crystal	symmetry	system	theory	volume [Å³/atom]	measured
ordered Hf$_{0.75}$Zr$_{0.25}$PdGe	Pm, monoclinic	(001) in-plane biaxial strain of -0.5%	PET-OMat-S (machine-learned potential)	17.0	-
rutile stannic oxide	P4$_2$/mnm, tetragonal	-	PBEsol	12.2	volume 11.92 Å³/atom (diffraction)
ZrMnPd6	Fm-3m	-	r2SCAN	15.5	-
RbCoSe$_2$	I-4m2, tetragonal	-	PBEsol	24.3	-
Al0.625Ti0.375N	P63mc	random alloy	r2SCAN	10.9	-
Ti$_4$VC$_2$N$_3$	R3m, rhombohedral	-	AM05	9.3	-
CrSnSeF$_2$	P4/mmm, tetragonal	-	r2SCAN	18.1	-
CrNi$_6$Au	P4/mmm, tetragonal	-	r2SCAN	11.6	-
TaCoPd	Cmcm, orthorhombic	-	r2SCAN	14.3	-
ordered Ba$_{0.5}$Sr$_{0.5}$TiO$_3$	Pmm2, orthorhombic	-	HSE06	12.4	-
Na2BaZnSb2	Pmc21	-	r2SCAN+rVV10	29.4	-
YAu$_2$Ge$_2$	I4/mmm, tetragonal	-	HSEsol	19.1	-
Pd$_{13}$Sb$_2$	P-1, triclinic	-	r2SCAN	15.5	-
NbSeS	P6$_3$mc, hexagonal	-	r2SCAN+rVV10	20.9	-
LaInS2	R-3m	+1.5% biaxial strain in the (0001) plane	PBEsol	28.0	-
ordered ZnS$_{0.5}$Se$_{0.5}$	R3m, rhombohedral	at 3 GPa	r2SCAN	20.3	-
HfNb$_2$CrC$_4$	C2/m, monoclinic	-	r2SCAN	11.1	-
ordered Mg$_{0.5}$Cd$_{0.5}$S$_{0.25}$Te$_{0.75}$	Cm, monoclinic	at 1.5 GPa	WC	29.9	-
Zn2Ta3O5N3	Cmc21	-	PBEsol	11.8	-
CaWN$_3$	C2/m, monoclinic	-	r2SCAN	14.5	-
V$_2$Ga	I4/mmm, tetragonal	-	AM05	13.4	-
InGaAlBAs4	I-4	-	rev-vdW-DF2	22.2	-
FeNbMo$_2$Se$_8$	Pmm2, orthorhombic	-	r2SCAN+rVV10	20.7	-
CuMoBr$_6$	R-3, rhombohedral	-	r2SCAN+U+rVV10	25.1	-